Simulation summary

Calculations on the dilute limit of Ga doping in δ-niobium(III) nitride with DFT (r2SCAN) (remark: it replaces Nb; with a chemical potential of -0.69 eV for the replaced atom) yield a heat of solution from its element of 1.42 eV.
Calculations on amorphous Si90H10 at 2.313 g/cm³ with r2SCAN+rVV10 (remark: a learned potential made the glass) yield a harmonic heat capacity (500 K) of 0.869 J/(g K) and a harmonic heat capacity (600 K) of 0.895 J/(g K).
With DFT (r2SCAN), we obtain for rhombohedral Ag2CaPbBr6 [#146] (on the lattice of Na2CaPbBr6) a lowest optical phonon at the zone centre (negative if imaginary) of 33.94 cm⁻¹.
With DFT (r2SCAN), we obtain for MgAu on 4H-SiC(000-1) an interface energy of 2.08 J/m².
Calculations on trigonal LiAcPt2Si2 [#164] with DFT (r2SCAN) yield a volume of 18.7 Å³/atom.
Calculations on 1T-stannic selenide [#164] with AM05 (remark: it relaxed far from the starting structure) yield a formation energy of -0.37 eV/atom. When SnSe2 (P-3m1) is measured, the formation enthalpy is -124.7 kJ/mol (298 K).
Calculations on rhombohedral HgZn4Se3Te2 [#160] with DFT-PBEsol yield a lowest optical phonon at the zone centre (negative if imaginary) of 18.77 cm⁻¹.
Calculations on cristobalite-like germanium(IV) selenide [#122] with r2SCAN+SOC yield a valence spin splitting of 25 meV, a valence spin splitting coefficient α of 0.36 eV Å and a conduction spin splitting of 0.00 meV.
With DFT (r2SCAN), we obtain for SrAg2Si2 [I4/mmm] (+2% biaxial strain in the (001) plane) a volume of 20.6 Å³/atom. Experiment gives unstrained SrAg2Si2 (I4/mmm) a volume of 20.11 Å³/atom (diffraction).
Calculations on skutterudite cobalt triphosphide with DFT (r2SCAN) yield an interband ε2 (3 eV) of 22 and an interband ε2 (5 eV) of 17.
Calculations on monoclinic ZnGa2Te2Se2 [#5] with r2SCAN+rVV10 yield an energy above hull of 20 meV/atom, a cohesive energy of 3.18 eV/atom, a density of 5.43 g/cm³ and a formation energy with spin-orbit coupling of -0.579 eV/atom.
Calculations on orthorhombic Fe5Al [#65] with r2SCAN+SOC yield a spin magnetisation of 2.05 T.
With DFT (r2SCAN), we obtain for orthorhombic Cu8SiSe6 [#31] a mean Bader charge (Cu) of 0.37 e, a mean Bader charge (Si) of 2.30 e and a mean Bader charge (Se) of -0.88 e.
With RPBE, we obtain for orthorhombic HfCuAl(100) surface [#38] an adsorption energy of H by RPBE of -0.67 eV, an adsorption energy of S by RPBE of -2.50 eV and an adsorption energy of H less that of S by RPBE of 1.83 eV.
With r2SCAN+U, we obtain for monoclinic Sr2Co2O5 [#8] an effective density of valence states at 300 K of 1.1e+20 per cm³, a distance to the next valence band of its spin of 0.37 eV and a distance to the valence top of the other spin of 0.16 eV.
Calculations on hexagonal AlZr3N2 [#194] with DFT (r2SCAN) yield a highest phonon frequency of 520 cm-1, a mean phonon frequency of 293 cm-1, a Debye temperature of the mean phonon frequency of 562 K, a widest phonon gap of 112 cm-1, a zero point energy of 54.5 meV/atom and an isochoric specific heat at 298 K of 0.378 J/(g K).
With DFT (r2SCAN), we obtain for hexagonal Na2Ta2(P2O7)3 [#176] a field gradient Vzz (Ta) of 5.40 ×10²¹ V/m², a field gradient's asymmetry (Ta) of 0.00, a quadrupole coupling size (Ta) of 414 MHz, a highest NQR line (Ta) of 88.6 MHz, a field gradient Vzz (P) of -5.80 ×10²¹ V/m² and a field gradient's asymmetry (P) of 0.53.
Calculations on Zr2FeN [P63/mmc] with DFT (LDA) yield a formation energy of -0.96 eV/atom.
With r2SCAN+D3(BJ), we obtain for a neutral In antisite on the Sn site in tetragonal In2SnTe [#122] (32-atom cell) (remark: doubtful: the moment doesn't fit the electron count, so bands are partly filled on this k-mesh) a calculated gap between filled and empty levels of 0.000 eV.
Calculations on tetragonal CrTiWO6 [#102] (at 300 K) with r2SCAN+U yield a lattice thermal conductivity of 9.3 W/(m K), an isotopically pure lattice thermal conductivity of 9.4 W/(m K), a lattice thermal conductivity in 100 nm grains of 5.6 W/(m K), a lattice thermal diffusivity of 3.3 mm²/s, an isochoric heat capacity of 2.87 MJ/(m³ K) and a heat capacity weighted anharmonic linewidth percent of frequency of 2.2.
With DFT (r2SCAN), we obtain for YMgRhSi2 [C2/m] a unscreened plasma energy of free electrons of 3.02 eV, a least unscreened plasma energy over polarisations of 1.87 eV, a lowest plasmon of 15.98 eV, a sunlight absorbed by an opaque piece of 50 %, a daylight through a 10 nm film of 25 % and a width of hyperbolic range of 0.00 eV.
Calculations on tetragonal Pt5CdGe [#123] with DFT (r2SCAN) yield a field gradient Vzz (Cd) of 0.41 ×10²¹ V/m², a field gradient's asymmetry (Cd) of 0.00 and a field gradient's asymmetry (Ge) of 0.00.
Calculations on tetragonal Cu2InBSe4 [#82] with HSE06+SOC yield a undoped conductivity over relaxation time (a, 900 K) of 0.00023 ×10¹⁸ per Ω m s and a undoped conductivity over relaxation time (c, 900 K) of 0.00020 ×10¹⁸ per Ω m s.
With PBEsol+DMFT at 600 K with a fixed double counting, we obtain for orthorhombic Mn2FeSn3 [#65] a magnetic ions' share of the states at the poorer edge of the gap by DMFT, taken as 0 if there is no gap or a wide band sets it of 0.00 % and a mean lasting moment of the Mn atoms by DMFT of 2.88 μB.
With revPBE, we obtain for orthorhombic LiClO4 (lithium perchlorate) [#62] a lattice constant a of 8.938 Å, a lattice constant b of 7.374 Å and a lattice constant c of 5.109 Å. As measured, it has a = 8.657, b = 6.913, c = 4.832 Å (diffraction, on the paper's own axes).
With DFT (r2SCAN), we obtain for orthorhombic Sr2As2S5 [#29] a formation energy of -1.21 eV/atom.
With DFT-PBEsol, we obtain for tetragonal CuPt4 [#87] a volume of 14.4 Å³/atom.
With r2SCAN+rVV10, we obtain for LiTlTiTe3 [P21/m] a field gradient Vzz (Li) of -0.028 ×10²¹ V/m², a field gradient's asymmetry (Li) of 0.51, a quadrupole coupling size (Li) of 0.027 MHz, a highest NQR line (Li) of 0.014 MHz, a field gradient Vzz (Tl) of 6.11 ×10²¹ V/m² and a field gradient's asymmetry (Tl) of 0.29.
With DFT (r2SCAN), we obtain for rhombohedral BaPdAg2Ga4 [#166] a unscreened plasma energy of free electrons of 5.14 eV, a least unscreened plasma energy over polarisations of 2.07 eV, a lowest plasmon of 11.48 eV, a plasmonic quality −ε1/ε2 at 633 nm of 0.25, a sunlight absorbed by an opaque piece of 36 % and a daylight through a 10 nm film of 28 %.
With diffusion Monte Carlo on cohesion (with LDA's fixed nodes), we obtain for zinc-blende boron monophosphide [#216] a cohesive energy by diffusion Monte Carlo of 5.21 eV per atom. As measured, BP (F-43m) has a cohesive energy of 5.14 eV per atom (with the zero-point energy taken out).
With MACE-MPA-0+D3(BJ) (machine-learned potential), we obtain for triclinic Sb2SeTe2 [#2] a bulk modulus of 34 GPa. When Sb2SeTe2 (R-3m) is measured, the bulk modulus is 44 GPa (powder, high-pressure X-ray diffraction).
With DFT (r2SCAN), we obtain for HfZrMoRh [P4mm] a formation energy of -0.50 eV/atom.